Ti-Rh-Al compound TiRhAl$_{2}$ [No. 156] by PBEsol (remark: doubtful) → phonon-limited basal-plane resistivity at 300 K 87.40 micro-ohm cm, phonon-limited resistivity along the c axis at 300 K 166.6 micro-ohm cm, λ 1.223, mean free path of electrons at 300 K 1.182 nm
cubic TiC, -0.8% biaxial strain in the (001) plane by r2SCAN → phonon-limited basal-plane resistivity at 300 K 10.96 micro-ohm cm, phonon-limited resistivity along the c axis at 300 K 11.61 micro-ohm cm, λ 0.200, mean free path of electrons at 300 K 24.32 nm; vs measured: unstrained TiC (Fm-3m): resistivity = 70 μΩ cm (ceramic, 293 K); unstrained TiC (cubic, Fm-3m): resistivity = 52.5 μΩ cm
rutile-type RuO$_{2}$ by PBEsol → phonon-limited basal-plane resistivity at 300 K 39.16 micro-ohm cm, phonon-limited resistivity along the c axis at 300 K 40.53 micro-ohm cm, λ 0.928, mean free path of electrons at 300 K 4.366 nm; vs measured: resistivity = 35 μΩ cm (rutile, 300 K), resistivity = 36 μΩ cm (along c, 295 K, AC four-probe)
Ba [I4/mmm] by PBEsol → phonon-limited basal-plane resistivity at 300 K 30.43 micro-ohm cm, phonon-limited resistivity along the c axis at 300 K 30.31 micro-ohm cm, λ 0.272, mean free path of electrons at 300 K 9.377 nm; vs measured: Ba (Im-3m): resistivity = 36 μΩ cm (293 K)
scandium carbide Sc$_{2}$C [No. 166] by PBEsol → phonon-limited basal-plane resistivity at 300 K 28.29 micro-ohm cm, phonon-limited resistivity along the c axis at 300 K 179.7 micro-ohm cm, λ 0.201, mean free path of electrons at 300 K 5.308 nm
MoTaCN [No. 156] by r2SCAN → phonon-limited basal-plane resistivity at 300 K 38.00 micro-ohm cm, phonon-limited resistivity along the c axis at 300 K 43.97 micro-ohm cm, λ 0.482, mean free path of electrons at 300 K 5.272 nm
zirconium molybdenum carbide ZrMoC [No. 109] by PBEsol → phonon-limited basal-plane resistivity at 300 K 75.72 micro-ohm cm, phonon-limited resistivity along the c axis at 300 K 123.4 micro-ohm cm, λ 0.586, mean free path of electrons at 300 K 2.504 nm
α-WC by r2SCAN → phonon-limited basal-plane resistivity at 300 K 12.98 micro-ohm cm, phonon-limited resistivity along the c axis at 300 K 12.62 micro-ohm cm, λ 0.159, mean free path of electrons at 300 K 25.09 nm; vs measured: resistivity = 19 μΩ cm, resistivity = 19.2 μΩ cm (WC type)
Ti2AlC MAX phase [P63/mmc] by r2SCAN → phonon-limited basal-plane resistivity at 300 K 8.400 micro-ohm cm, phonon-limited resistivity along the c axis at 300 K 32.27 micro-ohm cm, λ 0.162, mean free path of electrons at 300 K 15.66 nm; vs measured: resistivity = 22.6 μΩ cm (298 K, electrical conductivity), resistivity = 36 μΩ cm (211 MAX phase, 300 K)
hcp Zn [P63/mmc], at 15 GPa by PBEsol → phonon-limited basal-plane resistivity at 300 K 3.296 micro-ohm cm, phonon-limited resistivity along the c axis at 300 K 3.126 micro-ohm cm, λ 0.238, mean free path of electrons at 300 K 29.99 nm; vs measured: Zn (P63/mmc) at ambient pressure: resistivity = 6.17 μΩ cm (along c, 293 K), electron–phonon coupling constant = 0.38 (by McMillan's formula, from Tc and Debye temperature, mu* = 0.1); Zn (hcp, P63/mmc) at ambient pressure: resistivity = 5.83 μΩ cm (in the basal plane, 298 K)
Ta-Mo compound TaMo$_{3}$ [No. 123] by PBEsol → phonon-limited basal-plane resistivity at 300 K 4.372 micro-ohm cm, phonon-limited resistivity along the c axis at 300 K 4.394 micro-ohm cm, λ 0.259, mean free path of electrons at 300 K 18.60 nm
Zr$_{4}$Al$_{2}$CN [No. 164], on the lattice of Ti4Al2CN by PBEsol → phonon-limited basal-plane resistivity at 300 K 24.78 micro-ohm cm, phonon-limited resistivity along the c axis at 300 K 38.13 micro-ohm cm, λ 0.378, mean free path of electrons at 300 K 6.430 nm
Be [No. 194], -2.4% uniaxial strain along [0001] by PBEsol (remark: doubtful) → phonon-limited basal-plane resistivity at 300 K 3.060 micro-ohm cm; vs measured: unstrained Be (P63/mmc): resistivity = 3.38 μΩ cm (single crystal, in the basal plane, 300 K, total resistivity, 99.9+% pure)
Ti2RuAl [P4/mmm], on the lattice of Ti2RuCu by r2SCAN → phonon-limited basal-plane resistivity at 300 K 34.92 micro-ohm cm, phonon-limited resistivity along the c axis at 300 K 64.88 micro-ohm cm, λ 0.534, mean free path of electrons at 300 K 3.187 nm
hexagonal TiB$_{2}$ by r2SCAN → phonon-limited basal-plane resistivity at 300 K 6.397 micro-ohm cm, phonon-limited resistivity along the c axis at 300 K 8.086 micro-ohm cm, λ 0.126, mean free path of electrons at 300 K 37.45 nm; vs measured: resistivity = 9 μΩ cm (298 K, probably sintered sample), resistivity = 6.5 μΩ cm (single crystal, along c, 293 K)
In [I4/mmm] by PBEsol → phonon-limited basal-plane resistivity at 300 K 7.558 micro-ohm cm, phonon-limited resistivity along the c axis at 300 K 8.080 micro-ohm cm, λ 0.926, mean free path of electrons at 300 K 9.433 nm; vs measured: resistivity = 8.33 μΩ cm (in the basal plane, 298 K), resistivity = 7.94 μΩ cm (along c, 298 K), electron–phonon coupling constant = 0.805 (inversion of superconducting tunnelling spectra)
face-centered cubic Pd, -1% biaxial strain in the (001) plane by r2SCAN → phonon-limited basal-plane resistivity at 300 K 9.757 micro-ohm cm, phonon-limited resistivity along the c axis at 300 K 9.561 micro-ohm cm, λ 0.408, mean free path of electrons at 300 K 7.605 nm; vs measured: unstrained Pd (Fm-3m): resistivity = 10.8 μΩ cm (bulk value)
Ni-Ru-Al compound NiRuAl [No. 156], on the lattice of NiCuAl by PBEsol (remark: doubtful: the k-mesh, or the interpolation on it, may be too coarse) → phonon-limited basal-plane resistivity at 300 K 31.69 micro-ohm cm, phonon-limited resistivity along the c axis at 300 K 30.58 micro-ohm cm, λ 0.397, mean free path of electrons at 300 K 4.855 nm
titanium molybdenum nitride TiMoN [No. 156], on the lattice of TiMoC by PBEsol (remark: doubtful) → phonon-limited basal-plane resistivity at 300 K 18.64 micro-ohm cm, phonon-limited resistivity along the c axis at 300 K 15.97 micro-ohm cm, λ 0.398, mean free path of electrons at 300 K 6.429 nm
Zr-Pt compound ZrPt$_{3}$ [No. 194] by PBEsol (remark: doubtful) → phonon-limited basal-plane resistivity at 300 K 23.46 micro-ohm cm, phonon-limited resistivity along the c axis at 300 K 17.44 micro-ohm cm, λ 0.100, mean free path of electrons at 300 K 59.39 nm
Ti-W-Al compound Ti$_{2}$WAl$_{5}$ [No. 123] by PBEsol → phonon-limited basal-plane resistivity at 300 K 27.95 micro-ohm cm, phonon-limited resistivity along the c axis at 300 K 53.10 micro-ohm cm, mean free path of electrons at 300 K 5.731 nm
rutile RhO$_{2}$ by PBEsol → phonon-limited basal-plane resistivity at 300 K 9.442 micro-ohm cm, phonon-limited resistivity along the c axis at 300 K 12.37 micro-ohm cm, λ 0.172, mean free path of electrons at 300 K 11.93 nm; vs measured: RhO2 (P42/mnm): resistivity = 80 μΩ cm (film, 295 K)
tantalum titanium carbide TaTi$_{2}$C$_{3}$ [No. 164] by PBEsol → phonon-limited basal-plane resistivity at 300 K 16.09 micro-ohm cm, phonon-limited resistivity along the c axis at 300 K 14.27 micro-ohm cm, λ 0.409, mean free path of electrons at 300 K 8.398 nm
rock-salt ZrN [Fm-3m], +2.4% biaxial strain in the (001) plane by PBEsol → phonon-limited basal-plane resistivity at 300 K 15.47 micro-ohm cm, phonon-limited resistivity along the c axis at 300 K 11.18 micro-ohm cm, λ 0.784, mean free path of electrons at 300 K 5.106 nm; vs measured: unstrained ZrN (Fm-3m): electron–phonon coupling constant = 0.67; unstrained ZrN (fcc, Fm-3m): resistivity = 21 μΩ cm; unstrained ZrN (rock-salt, Fm-3m): resistivity = 13.6 μΩ cm (bulk, approximate)
δ-Al$_{3}$Ni$_{2}$ by PBEsol → phonon-limited basal-plane resistivity at 300 K 4.647 micro-ohm cm, phonon-limited resistivity along the c axis at 300 K 6.578 micro-ohm cm, λ 0.136, mean free path of electrons at 300 K 28.65 nm
Ta-Mo compound TaMo [No. 129] by r2SCAN → phonon-limited basal-plane resistivity at 300 K 5.752 micro-ohm cm, phonon-limited resistivity along the c axis at 300 K 6.756 micro-ohm cm, λ 0.310, mean free path of electrons at 300 K 13.07 nm
Ca-Pd compound CaPd$_{5}$ [No. 191] by PBEsol → phonon-limited basal-plane resistivity at 300 K 19.24 micro-ohm cm, phonon-limited resistivity along the c axis at 300 K 14.40 micro-ohm cm, λ 0.374, mean free path of electrons at 300 K 6.759 nm
Pt2Ga3 [P-3m1], +0.75% biaxial strain in the (0001) plane by PBEsol → phonon-limited basal-plane resistivity at 300 K 13.84 micro-ohm cm, phonon-limited resistivity along the c axis at 300 K 25.15 micro-ohm cm, λ 0.384, mean free path of electrons at 300 K 11.04 nm
fluorite-type AuGa$_{2}$, +3% biaxial strain in the (001) plane, other dimensions held by PBEsol → phonon-limited basal-plane resistivity at 300 K 10.66 micro-ohm cm, phonon-limited resistivity along the c axis at 300 K 11.49 micro-ohm cm, λ 0.570, mean free path of electrons at 300 K 9.941 nm; vs measured: unstrained AuGa2 (Fm-3m): resistivity = 13 μΩ cm (295 K, quoted from Jan et al.); unstrained AuGa2 (fluorite, Fm-3m): electron–phonon coupling constant = 0.442 (single crystal, by McMillan's formula, from measured Tc, assuming mu* = 0.1)
epsilon-HfH$_{2}$ [No. 139] by r2SCAN → phonon-limited basal-plane resistivity at 300 K 13.11 micro-ohm cm, phonon-limited resistivity along the c axis at 300 K 13.43 micro-ohm cm, λ 0.228, mean free path of electrons at 300 K 15.47 nm
NbWCN [No. 156] by r2SCAN (remark: doubtful) → phonon-limited basal-plane resistivity at 300 K 23.01 micro-ohm cm, phonon-limited resistivity along the c axis at 300 K 32.16 micro-ohm cm, λ 0.097, mean free path of electrons at 300 K 26.10 nm
φ-AgIn$_{2}$ [No. 140], +0.5% biaxial strain in the (001) plane by PBEsol → phonon-limited basal-plane resistivity at 300 K 9.981 micro-ohm cm, phonon-limited resistivity along the c axis at 300 K 11.07 micro-ohm cm, λ 0.625, mean free path of electrons at 300 K 9.672 nm